Task: estimate the PBE+D3(BJ) result for an atomically thin sheet of NbWMoS6 in Cm (1 layer).
Answer: cleavage energy 0.59 J/m^2

In the lab, CsCl (Pm-3m) shows a bulk modulus of 18.2 GPa (isothermal, zero pressure).
Q: What does PET-OMAD-S (machine-learned potential) give for α-cesium chloride (at 6 GPa)?
A: The B_0 is 47 GPa.

Q: What does DFT-r2SCAN give for CaMn5As4 in C2/m?
A: The mass density is 5.05 g/cc and the cohesive energy E_c is 3.61 eV per atom.

Task: estimate the PET-OMAD-S (machine-learned potential) result for RbYS2 in R-3m.
Answer: B_0 44 GPa

Experiment gives BaSi (Cmcm) a volume of 30.97 Å³/atom (diffraction).
Q: What does DFT-r2SCAN give for barium monosilicide in Cmcm?
A: The volume per atom is 31.6 Å³ per atom.

Task: estimate the r2SCAN, for the best-conducting or the mean polarisation result for Sr2CoScPO3 in P4/nmm.
Answer: photon energy at which the imaginary part of the interband dielectric function reaches 1 (highest-conductivity polarization or polarization average) 0.89 eV

Q: What does DFT-r2SCAN give for TaRe in Fd-3m?
A: The shear modulus of elasticity is 131 GPa and the Young's modulus E is 343 GPa.

Task: estimate the r2SCAN+rVV10 result for Li2ClF3 in C2/m.
Answer: calculated band gap 2.12 eV